First-principles data

When Ge-fresnoite (Ba2TiGe2O8) (P4bm) is calculated with DFT-r2SCAN, the magnetic moment per atom is 0.00 μB per atom. We ran DFT-r2SCAN on F6 Rh1 Sr1 (R-3m) (remark: the magnetic order is undecided) and found that its magnetic moment per atom is 0.12 μB per atom. When Br2 P4 S6 (P1) is calculated with r2SCAN+rVV10, the magnetic moment per atom is 0.00 μB per atom. When Ba1 I1 N1 (C2/m) is calculated with r2SCAN+rVV10, the magnetic moment per atom is 0.06 μB per atom. When Ba1 Hf2 O6 Sr1 (Pmma) is calculated with r2SCAN+rVV10, the magnetic moment per atom is 0.00 μB per atom. We ran DFT-r2SCAN on Be1 Si3 Th1 (I4mm) and found that its magnetic moment per atom is 0.00 μB per atom. When Ge1 Si3 (I-42d) is calculated with DFT-r2SCAN, the magnetic moment per atom is 0.00 μB per atom. When As2 Co3 Mn3 S1 (P-62m) is calculated with DFT-PBE, the magnetic moment per atom is 0.95 μB per atom. When F1 K4 Se4 Ta1 (P-43m) is calculated with DFT-r2SCAN, the magnetic moment per atom is 0.00 μB per atom. When PbSb (Fm-3m) is calculated with DFT-r2SCAN, the magnetic moment per atom is 0.00 μB per atom. When Bi2 O3 (Iba2) is calculated with r2SCAN+rVV10, the magnetic moment per atom is 0.00 μB per atom. When Sr3WN3 (P63/m) is calculated with DFT-PBEsol, the magnetic moment per atom is 0.00 μB per atom. When LiBr·H2O (Pmma) is calculated with r2SCAN+rVV10, the magnetic moment per atom is 0.00 μB per atom. We ran r2SCAN+rVV10 on N1 O2 Ti2 (P-3m1) (remark: the magnetic order is undecided) and found that its magnetic moment per atom is 0.12 μB per atom. We ran DFT-r2SCAN on cubic Laves phase ScFe2 and found that its magnetic moment per atom is 1.11 μB per atom. Experimentally, ScFe2 (P63/mmc) has a saturation moment per atom of 0.7733 μB (powder, 4 K, magnetometry). When Ba1 In2 P2 (P6_3/mmc) is calculated with DFT-PBE, the magnetic moment per atom is 0.00 μB per atom.